Simulation summary

- orthorhombic Zr3Cr2Ga6 (Pmmn): PBEsol+DMFT at 600 K with a fixed double counting, paramagnetic paramagnet's gap by DMFT 0.0 eV, instantaneous local moment by DMFT 3.612 μB, lasting local moment by DMFT 3.29 μB
- rhombohedral AuRhS2 (R-3m): optB88-vdW lowest optical phonon at the zone centre (negative if imaginary) 74.81 cm⁻¹
- hexagonal Laves phase LuRe2 (10-10) surface, 4.6 Å slab: r2SCAN mean distance to the nearest neighbour 2.614 Å, distance between the film's outermost nuclei 3.197 Å, shortest distance between two atoms 2.320 Å
- monoclinic LaCoC (P21/c): r2SCAN resistivity times mean free path along worst axis 281 ×10⁻¹⁶ Ω m²
- tetragonal Sr2Cu4Ga3Ge (P-4m2): r2SCAN electrons per atom (filled shells, Ge 4s) 1.6, band centre from the Fermi level (filled shells, Ge 4s) -8.41 eV, electrons per atom (filled shells, Ge 4p) 3.3, band centre from the Fermi level (filled shells, Ge 4p) -2.89 eV
- orthorhombic InBr2F (Immm): r2SCAN+rVV10 energy above hull 8 meV/atom, cohesive energy 3.23 eV/atom, density 4.81 g/cm³
- orthorhombic Cs2PaS3 (Cmcm): r2SCAN+rVV10 mean electron effective mass 28.00 m_e
- trigonal SnS2(0001) deposited on trigonal SrZn2P2(0001): r2SCAN+rVV10 work of separation 0.329 J/m², shortest distance across 2.99 Å, interface dipole 0.236 eV
- tetragonal MgCdRh8Zn4Ge2 (I4/mmm): optPBE-vdW calculated band gap 0.0 eV
- trigonal CaMg2As2(10-11)/monoclinic BiVO4(11-1) heterojunction, fit 2: r2SCAN+rVV10 with HSE06 band edges valence offset (film less substrate) 2.85 eV, conduction offset (film less substrate) 1.55 eV
- tetragonal BaCaNi2Si2 (P4mm): HSE06 lowest optical phonon at the zone centre (negative if imaginary) 82.58 cm⁻¹
- cubic MgScCu4 (F-43m), uniaxially strained by +1% along [111]: PBEsol lowest optical phonon at the zone centre (negative if imaginary) 116.0 cm⁻¹
- hexagonal La2O3 (P-3m1), Hf on La's site next to Si on La's site: HSE06 binding energy (positive if they attract) (Hf_La(+1) + Si_La(+1) → Hf_La–Si_La(+2)) 0.34 eV
- BaBi2O6 (P-31m), (0001) surface: r2SCAN surface energy 0.7 J/m2
- monoclinic chromium monosulfide (CrS) (C2/c): r2SCAN volume 17 Å³/atom; vs expt.: CrS (P63/mmc): volume = 14.81 Å³/atom (diffraction)
- hexagonal BaGeSi3O9 (P-6c2): r2SCAN rms displacement at 298 K (Ba, c) 0.121 Å, rms displacement at 298 K (Ba, perpendicular to c) 0.087 Å, rms displacement at 298 K (Ge, c) 0.056 Å, rms displacement at 298 K (Ge, perpendicular to c) 0.064 Å, rms displacement at 298 K (Si, c) 0.064 Å, rms displacement at 298 K (Si, perpendicular to c) 0.060 Å
- wurtzite-stannite Ag2HgSnSe4: r2SCAN+rVV10 nearest neighbours (Sn–Se) 2.54 Å, nearest neighbours (Ag–Se) 2.60 Å, nearest neighbours (Hg–Se) 2.63 Å
- tetragonal La2Ni4PdSi3 (P-4m2): r2SCAN mean Bader basin volume (La) 19.8 Å³, mean Bader basin volume (Ni) 14.4 Å³, mean Bader basin volume (Pd) 18.1 Å³, mean Bader basin volume (Si) 16.2 Å³
- rhombohedral Li2Ti5N6 (R-3m): PBEsol density 4.77 g/cm³, energy above competing phases 22 meV/atom, states at Fermi level 0.36 per eV per atom
- monoclinic ScMo5 (C2/m): HSE06 volume 16 Å³/atom
- Ba2Pd3InGa4 (P-4m2): r2SCAN volume 22 Å³/atom
- rhombohedral Li3Tm3ZrSe8 (R-3m): r2SCAN nearest neighbours (Zr–Se) 2.72 Å, nearest neighbours (Tm–Se) 2.80 Å, nearest neighbours (Li–Se) 2.81 Å
- triclinic V4O7F5 (P1): r2SCAN+U Neel temperature 2.1 K, mean field temperature 3.3 K, Curie Weiss temperature -1.1 K, magnon bandwidth 2.0 meV, fastest magnon speed 1.3 km/s, slowest magnon speed 0.36 km/s
- tetragonal YbRuIrSi2 (I-4m2): r2SCAN mean Bader basin volume (Yb) 14.9 Å³, mean Bader basin volume (Ru) 18.9 Å³, mean Bader basin volume (Ir) 22.6 Å³, mean Bader basin volume (Si) 12.8 Å³
- monoclinic Rh16PbGe11Si4 (Cm): r2SCAN density of states within about 0.4 eV of the Fermi level 0.415 states/eV per atom
- hexagonal Ba3Sr3Sb4As2 (P-62m): r2SCAN+rVV10 shear modulus 19.5 GPa, Young's modulus 49.5 GPa, Poisson ratio 0.27, density 4.85 g/cm³, hydrostatic bulk modulus 35.9 GPa, universal anisotropy index 0.16
- tetragonal MgBeSn2As4 (I-4): r2SCAN and r2SCAN+rVV10 refractive indices for light polarised (across c) 3.312, refractive indices for light polarised (along c) 3.306
- rhombohedral Cs2LiScCl6 (R-3m), Sc_Li: DD-RSH-CAM (remark: further charges may be stable) transition level above valence band (+2/+1) 4.78 eV, transition level below conduction band (+2/+1) 3.00 eV, transition level above valence band (+1/0) 6.46 eV, transition level below conduction band (+1/0) 1.32 eV
- tetragonal WNi14Cu (P4/mmm): r2SCAN with spin–orbit coupling orbital moments (spins along c, Cu) -0.002 μB, orbital moments (spins along a, Cu) 0.002 μB
- Pt2GeSb (Pmmn): r2SCAN formation energy -0.4 eV/atom
- tetragonal MnCo2Zn (P4/mmm): r2SCAN absorption of a small sphere in water (400 to 700 nm) 11 μm²/μm³, absorption of a small sphere in water (700 to 1350 nm) 5.6 μm²/μm³
- rhombohedral SrPtZn2 (R-3m): PBEsol lowest optical phonon at the zone centre (negative if imaginary) 42.68 cm⁻¹